crystal & symmetry & system & method & volume [Å³/atom] & expt. \\
\hline
ZnBeSe2 & No. 160 & biaxial ε∥ = +1%, (0001) plane & PET-OMAD-S (machine-learned potential) & 20 & - \\
Al2CoZr6 & No. 189 & - & r²SCAN & 20 & - \\
Nb4Ac3YO16 & No. 81 & - & r2SCAN+rVV10 & 14 & - \\
In2Ga & No. 225 & - & PBE & 27 & - \\
Co2IrTa & No. 123 & - & optB88-vdW & 13 & - \\
BaCu2As4 & I4/mmm & no spin & r²SCAN & 23 & - \\
γ-TiAl & P4/mmm & +3% biaxial strain in the (001) plane & PET-MAD-S 1.6 (machine-learned potential) & 17 & - \\
ordered Hf0.5Zr0.5NbN2 & No. 119 & - & r²SCAN & 11 & - \\
ordered Ta0.5Nb0.5Mo & No. 123 & - & PET-OMAD-S (machine-learned potential) & 16 & - \\
NbTa2N3 & No. 155 & biaxial ε∥ = +3.6%, (0001) plane & MACE-MPA-0 (machine-learned potential) & 11 & - \\
Hg3Ba4 & No. 220 & - & PBE & 42 & - \\
Cu3Au-type Cu3Pt & - & biaxial ε∥ = -0.75%, (111) plane & r²SCAN & 12 & - \\
NiCuGa & P3m1 & - & LDA & 12 & - \\
Ba2CaWO6 & R-3 & - & r²SCAN & 15 & Ba2CaWO6 (I4/m): volume = 14.81 Å³/atom (diffraction) \\
alpha-lithium oxide & - & - & PBEsol & 8 & volume = 8.23 Å³/atom (diffraction) \\
NiCs2Sb2 & No. 152 & - & r²SCAN & 48 & - \\
AlCo3U2 & No. 194 & - & r²SCAN & 15 & - \\
wurtzite BeO & P63mc & - & r²SCAN & 7 & volume = 6.90 Å³/atom (diffraction) \\
wurtzite zinc sulfide & - & biaxial ε∥ = -0.8%, (0001) plane & PET-OMat-S (machine-learned potential) & 20 & unstrained ZnS (P63mc): volume = 19.81 Å³/atom (diffraction) \\
Ga12PdLu4 & No. 229 & - & r²SCAN & 18 & - \\
Ga3Hf2Sc3 & No. 193 & NSP calculation & r²SCAN & 20 & - \\
Ti2BiTlO6 & No. 160 & - & HSE06 & 13 & - \\
Mg3O2Se & No. 164 & - & LAK & 13 & - \\
D022 VAl3 & I4/mmm & - & PBE & 15 & - \\